Computed values

tetragonal Au<sub>2</sub>PdAl [P4/mmm] by r²SCAN -> formation energy -0.39 eV per atom
wurtzite-kesterite Ag<sub>2</sub>ZnSiS<sub>4</sub> by r²SCAN -> lowest optical phonon at the zone centre (negative if imaginary) 34.10 cm⁻¹
rhombohedral CeSnAsN [R-3m] by r2SCAN+rVV10 -> theoretical least direct gap 0.32 eV, theoretical band gap with spin-orbit coupling 0.27 eV
trigonal Cs<sub>3</sub>KCo<sub>2</sub>Br<sub>8</sub> [P-3m1] by r2SCAN+U+rVV10 -> largest spin moment within a sphere 2.59 μB
monoclinic YAg<sub>2</sub>Te<sub>3</sub> [C2/m] by r2SCAN+rVV10 -> states at Fermi level with spin-orbit coupling 0.40 per eV per atom
orthorhombic Ag<sub>2</sub>InSnS<sub>4</sub> [Pmn2<sub>1</sub>] by r2SCAN+rVV10 -> mean Bader charge (Ag) 0.42 e, mean Bader charge (In) 1.29 e, mean Bader charge (Sn) 1.32 e, mean Bader charge (S) -0.86 e
cubic lithium [Im-3m] by PBE0 -> volume 20.7 Å³ per atom [expt.: volume 21.63 Å³/atom (293 K, diffraction)]
Pd<sub>2</sub>Si(11-21) (P-62m) on a La<sub>2</sub>O<sub>3</sub>(01-11) (P-3m1) substrate by r2SCAN+rVV10 with HSE06 band edges (remark: this method failed a lab check: a barrier's change between two metals on one substrate) -> electron barrier 2.48 eV, hole barrier 2.80 eV
tetragonal Sc<sub>2</sub>MgSi<sub>2</sub> (110) surface [P4/mbm], terminated by half a plane of Mg over Sc by r²SCAN -> work function 3.48 eV
marcasite-type ruthenium diantimonide by PET-OMAD-S (machine-learned potential) -> formation energy -0.25 eV per atom [expt.: formation enthalpy -50.39 kJ/mol (powder, high-temperature direct synthesis calorimetry)]
Tl3U3HfS8 [R-3m] by r2SCAN+rVV10 -> net magnetic moment 0.00 μB per atom
orthorhombic SbAsTe<sub>3</sub> [Pnma] by HSE -> theoretical band gap 0.81 eV